Simulation summary

TaW3 (space group R-3m) by r2SCAN meta-GGA => energy above hull (E_hull) 21 meV/atom, cohesive energy 8.04 eV atom⁻¹, electronic density of states at the Fermi level N(EF) 0.32 per eV per atom, unenhanced Sommerfeld coefficient γ 2.96 mJ/(mol K²), ρ 18.65 g/cm^3, formation energy E_f calculated with spin–orbit coupling (SOC) -0.077 eV atom⁻¹
Rh2PtBi4 (space group Fdd2) by r2SCAN meta-GGA => energy above hull (E_hull) 46 meV/atom, cohesive energy 3.85 eV atom⁻¹, electronic density of states at the Fermi level N(EF) 0.67 per eV per atom, unenhanced Sommerfeld coefficient γ 10.99 mJ/(mol K²), ρ 12.34 g/cm^3, formation energy E_f calculated with spin–orbit coupling (SOC) -0.107 eV atom⁻¹
Hg2Os2O7 (space group Fd-3m) by r2SCAN meta-GGA => energy above hull (E_hull) 0.0 meV/atom, cohesive energy 4.27 eV atom⁻¹, electronic density of states at the Fermi level N(EF) 0.11 per eV per atom, unenhanced Sommerfeld coefficient γ 3.0 mJ/(mol K²), ρ 10.91 g/cm^3, formation energy E_f calculated with spin–orbit coupling (SOC) -0.897 eV atom⁻¹ [measured: Sommerfeld coefficient 13.3 mJ/(mol K²) (where poorer crystals gave 20, below 7 K, from the heat capacity)]
Li2MnV2S6 (space group C2/m) by r2SCAN meta-GGA => energy above hull (E_hull) 14 meV/atom, cohesive energy 4.24 eV atom⁻¹, electronic density of states at the Fermi level N(EF) 0.22 per eV per atom, unenhanced Sommerfeld coefficient γ 5.6 mJ/(mol K²), ρ 3.20 g/cm^3